DFT results

Ag2Au3Zn (P4/mmm, #123) by r²SCAN+rVV10 => volume 16.5 Å³ per atom
WAl12 (Im-3, #204) by r²SCAN => volume 16.5 Å³ per atom
C6H10O3 (P32, #145) by r²SCAN+rVV10 => volume 8.2 Å³ per atom [experimental value: volume = 8.81 Å³/atom (180 K, diffraction)]
In6GaSn2 (P-3m1, #164) by r²SCAN => volume 26.4 Å³ per atom
LuMoO4 (I41/amd, #141) by PBEsol => volume 13.6 Å³ per atom
RbCoFeCl6 (C2, #5) by r²SCAN+U+rVV10 => volume 27.4 Å³ per atom
ScB3O6 (Ibam, #72) by r²SCAN => volume 8.9 Å³ per atom
Mg4Si3GeN8 (P1, #1) by PBEsol => volume 10.9 Å³ per atom
CeRu2P2 (I4/mmm, #139) by r²SCAN => volume 16.2 Å³ per atom
Sr2NiPd2 (Immm, #71) by r²SCAN => volume 22.5 Å³ per atom
PbBeZn2Te4 (P3m1, #156) by PET-OMat-S+D3(BJ) (machine-learned potential) => volume 30.0 Å³ per atom
Ag4Se2S (C2/m, #12) by r²SCAN => volume 20.9 Å³ per atom
Ca2GaIO6 (R3) by LC-ωPBE => volume 15.0 Å³ per atom
Sc2In2Al3N7 (R3m, #160) by PBEsol => volume 10.3 Å³ per atom
Pu3Co (Cmcm, #63), non-spin-polarized by r²SCAN => volume 16.6 Å³ per atom
FePdCu2 (I-4m2, #119) by r²SCAN => volume 12.7 Å³ per atom
cubic perovskite SrFeO3 (Pm-3m), +1.5% uniaxial strain along [001] by MACE-MPA-0 (machine-learned potential) => volume 12.1 Å³ per atom
GeHfO3 (Pm-3m, #221) by MACE-MPA-0 (machine-learned potential) => volume 13.8 Å³ per atom
Mn0.75Fe0.25B4 (Pnnm, #58), random solid solution by r²SCAN => volume 7.2 Å³ per atom
TiWRu3Co3 (P-4m2), -1% biaxial strain in the (100) plane by r²SCAN => volume 12.6 Å³ per atom
C16H16NO2Ru (P-1, #2) by r²SCAN+rVV10 => volume 9.3 Å³ per atom
CsClF6 (R-3m, #166) by r²SCAN => volume 17.9 Å³ per atom
Rb4Ca3H10 (I4/mmm, #139) by r²SCAN => volume 19.6 Å³ per atom
Fe2NiBe2Ga (P4/mmm, #123) by r²SCAN => volume 10.4 Å³ per atom
TaMo2 (P4/mmm, #123) by r²SCAN => volume 16.3 Å³ per atom
LaIn2Ge (P4/mmm, #123) by r²SCAN => volume 25.3 Å³ per atom
VMnRuAl (F-43m, #216) by r²SCAN => volume 12.9 Å³ per atom
SrCa2Mg6Sb6 (P-31m) by r²SCAN => volume 29.2 Å³ per atom
MgIrPd2B (P4/mmm, #123) by r²SCAN => volume 14.1 Å³ per atom
Mg6ZnAl (P-6m2, #187) by r²SCAN => volume 20.1 Å³ per atom
Mg2Si2As3P (C2) by r²SCAN => volume 22.7 Å³ per atom
AgRh2Se4 (Fd-3m, #227) by r²SCAN => volume 21.1 Å³ per atom